First-principles data

According to DFT (r2SCAN), the (131) surface of PrCuGe2 [Cmcm] (ending in Cu over Ge) has a surface energy of 0.9 J/m^2.
According to DFT (r2SCAN), tetragonal Pt3Pd12Cr [P4/mmm] has a ρλ along the worst axis of 8.94 ×10⁻¹⁶ Ω m² and a charge-current spin polarization P_j of -21 %.
According to r2SCAN+rVV10 with HSE06 band edges, Th-site Y (YTh) in monoclinic ThSrRb2S4 [P2/m] has a (0/-) CTL above the VBM of 0.87 eV and a (0/-) CTL below the CBM of 2.34 eV.
At the DFT (r2SCAN) level, rhombohedral Ru3Nb2Ge2(10-11) [R3m] (terminated by Ge over Ru, Nb, Ru, Ge and Ru and, on the other side, terminated by Nb over Ru, Ge, Ru, Nb and Ru) shows a γ_avg of 2.39 J/m^2 and a directionally averaged mean tensile surface stress f of 1.9 N/m.
According to DFT (PBEsol), cubic Cu3La3Sb4 [I-43d] (at 4 GPa) has an absorption edge at α = 10 μm⁻¹ of 1.120 eV, an optical reflectance for 589 nm light of 54.12 %, a 589 nm refractive index of 4.622, an extinction coefficient k at 589 nm of 2.948, a 193 nm refractive index of 1.183 and an extinction coefficient k at 193 nm of 2.270.
According to DFT (r2SCAN), trigonal Al2Ga2P3Sb [P3m1] (remark: without LO-TO splitting) has a maximum zone-center phonon frequency (no LO-TO splitting) of 437 1/cm.
At the r2SCAN with HSE06 band edges level, a crystalline W3MoN4 gate on a-HfO2, with 7 interfacial O atoms per nm² (remark: a learned potential made the glass; doubtful) shows a Φ_Bp of 2.825 eV.
At the r2SCAN+rVV10 level, tetragonal SrAu2O4 (112) grown on trigonal SrMg2As2 (10-11) shows an interface separation energy of 2.44 J/m^2, a shortest nearest-neighbour distance across the interface of 1.84 Å and an interface dipole barrier of 2.10 eV.
At the mTASK level, tetragonal carbon diselenide [P4_2/mnm] (at 1 GPa) (remark: doubtful) shows a hole effective mass (harmonic mean over directions) of 0.771 m_e.
At the hybrid DFT (HSE06) level, Au3NbTe4 [P-43m] shows an optical permittivity ε_opt of 9.08, a refractive index n of 3.01, a refractive index anisotropy (Δn) of 0.000, a R (below E_g) of 0.252 and an electronic polarizability of 41.7 Å³ per formula unit.
At the DFT (r2SCAN) level, monoclinic Al2In3As2Sb3 [Cm] shows a volume of 30 Å³ per atom.
According to r2SCAN+U+rVV10, monoclinic CoBiGeO5 [P2_1/c] has a maximum local magnetic moment of 2.95 μB, a spontaneous magnetization of 0.00 T and an energy by which FM order is favored over the best competing order of -28 meV per magnetic atom.
At the DFT (r2SCAN) level, tetragonal CuNi4La2As3 [P-4m2] shows an interband imaginary permittivity ε″ at 0.5 eV of 67, an interband imaginary permittivity ε″ at 0.75 eV of 31, an interband imaginary permittivity ε″ at 1 eV of 22, an interband imaginary permittivity ε″ at 1.25 eV of 21, an interband imaginary permittivity ε″ at 1.5 eV of 20 and an interband imaginary permittivity ε″ at 2 eV of 15.
At the DFT (r2SCAN) level, MnAl10 [Fd-3m] shows an electronic DOS at the Fermi energy of 0.32 per eV per atom.
Experimentally, SnAgSc (Ima2) has a volume of 20.96 Å³/atom (293 K, diffraction). At the DFT (r2SCAN) level, orthorhombic SnAgSc [Ima2] shows a volume of 21 Å³ per atom.
At the DFT (PBEsol) level, monoclinic Au2K3CsSb2 [Pm] shows an electron effective mass m* of 0.33 m_e.